Simulation summary

Substitutional Na on the Li site (NaLi) in ferroelectric LiNbO3 was studied in r2SCAN with HSE06 band edges, where its number of unpaired electrons in the +4 charge state equals 0.00, its number of unpaired electrons in the +3 charge state equals 1, its number of unpaired electrons in the +2 charge state equals 0.00 and its number of unpaired electrons in the 0 charge state equals 0.00.
Ni5Pt3 (P4/mmm, #123) was studied in r2SCAN (remark: the magnetic order is undecided), where its largest atom-resolved magnetic moment equals 0.96 μB, its μ0M equals 0.58 T, its Fermi-level spin polarization magnitude equals 66 % and its energetic preference for ferromagnetism over the lowest-lying alternative ordering equals 4 meV per magnetic atom.
Within r2SCAN+rVV10, Cu(HSeO3)2 (P2_1/c, #14) (temp. 300 K) is found to have an a-axis lattice thermal conductivity of a single 100 nm grain of 1.6 W/(m·K) and a grain-interior phonon thermal conductivity parallel to c at 100 nm grain size of 0.90 W/(m·K).
Within r2SCAN, Nb3Cr2Ru (P4/mmm, #123) is found to have a Curie temperature (Tc) of 294 K, a T_MFA of 355 K and a ΘCW of 355 K.
Within r2SCAN+U, Cu2Co(AsO4)2 (P-1, #2) is found to have a calculated density of 4.98 g cm⁻³ and a signed distance to the hull of all other phases (positive above) of 32 meV atom⁻¹.
Zr2Ru5ZnSi2 (P4/mbm, #127) was studied in r2SCAN, where its mean interband ε″ (800–2500 nm) equals 22.
Sc3Mg3Co (Fd-3m) was studied in r2SCAN, where its magnetic moment at the Sc site equals 0.16 μB and its magnetic moment at the Co site equals -0.60 μB.
CuZn2ScO4 (P-3m1, #164) was studied in r2SCAN, where its shear modulus equals 46 GPa and its modulus of elasticity equals 124 GPa.
Within r2SCAN, In2GaPSb2 (P3m1, #156) is found to have a V/N of 29.8 A^3/atom.
Within vdW-DF2, Nb8AlGaGe2 (P422) is found to have a formation energy from the elements of -0.18 eV atom⁻¹.
Within HISS, chalcopyrite ZnSnAs2 (I-42d) is found to have a V/N of 25.0 A^3/atom. When ZnSnAs2 (I-42d) is measured, the volume is 25.04 Å³/atom (diffraction).
Within rSCAN, TaCo (Pnma, #62) (remark: doubtful: it includes the strain energy of another functional's geometry) is found to have a formation energy from the elements of -0.15 eV atom⁻¹.
Within r2SCAN, LaF3 (P-3c1, #165) is found to have a Frohlich constant for electrons of 24.7, a hole Fröhlich parameter αh of 7.83 and an average energy of the polar longitudinal-optic modes of 49 meV.
Within HISS+SOC, HgZn3SeTe3 (Pmm2, #25) is found to have a calculated minimum direct band gap of 1.408 eV, a reciprocal of the direction-averaged inverse hole effective mass of 0.205 m_0, a G_Hill of 24.82 GPa, a Young's modulus (Voigt–Reuss–Hill average) of 64.35 GPa, a Voigt-Reuss-Hill Poisson ratio ν_VRH of 0.296 and a longitudinal wave velocity of the polycrystalline aggregate of 3.687 km/s.
Within SevenNet-0 (machine-learned potential), YRu2Cu2C (P4/mmm, #123) is found to have a lowest optical phonon frequency at Γ (imaginary shown as negative) of 57.94 1/cm.
Ga11Ti2V11O48 (P1, #1) was studied in r2SCAN with the gap of HSE06, with independent particles, where its thin-film extinction coefficient (k) at λ = 193 nm equals 1.17 and its film n at 193 nm equals 2.21.
Hf4PdAg (P4/mmm, #123) was studied in r2SCAN, where its N(EF) equals 0.60 per eV per atom.
Within r2SCAN+rVV10, tetragonal Ta2B(101) on top of monoclinic SrNb2O6(010) (remark: this method failed a lab check: work of separation) is found to have a work of separation of 2.20 J/m^2.
Within r2SCAN, cubic K2SiH6 is found to have a V/N of 13.0 A^3/atom.
Within HSE06, KBaI2Br (Cmcm) is found to have a calculated E_gap of 4.47 eV.
Within r2SCAN+rVV10, hexagonal NbSe2(0001) on top of monoclinic Y2SiO5(10-1) is found to have a smallest cross-interface atomic separation of 2.95 Å and an interface dipole potential of -0.61 eV.
IrNi (Pmmn, #59) was studied in r2SCAN, where its calculated density equals 16.69 g cm⁻³, its average nearest-neighbor distance equals 2.495 Å, its length of lattice vector a equals 2.670 Å, its b equals 3.674 Å, its lattice parameter c equals 5.089 Å and its mean distance d_avg of the 12 nearest atoms from the Ni site equals 2.597 Å.
Within r2SCAN, Y6CrSi2S14 (P1) (at 600 K) is found to have a phonon thermal conductivity (κph) of 0.97 W/(m·K), a lattice thermal conductivity without isotope scattering of 0.97 W/(m·K), a lattice thermal conductivity at a grain size of 100 nm of 0.87 W/(m·K), a phonon thermal diffusivity of 0.50 mm²/s, a CV per unit volume of 1.93 MJ/(m³ K) and a heat-capacity-weighted anharmonic linewidth-to-frequency ratio in percent of 5.0.
Substitutional N on the As site (NAs) in cubic BAs (F-43m, #216) (growth conditions most conducive to defect formation) was studied in r2SCAN with HSE06 band edges, where its E_form at the VBM (q = 0) equals 3.86 eV and its E_form at the VBM (q = -1) equals 5.50 eV.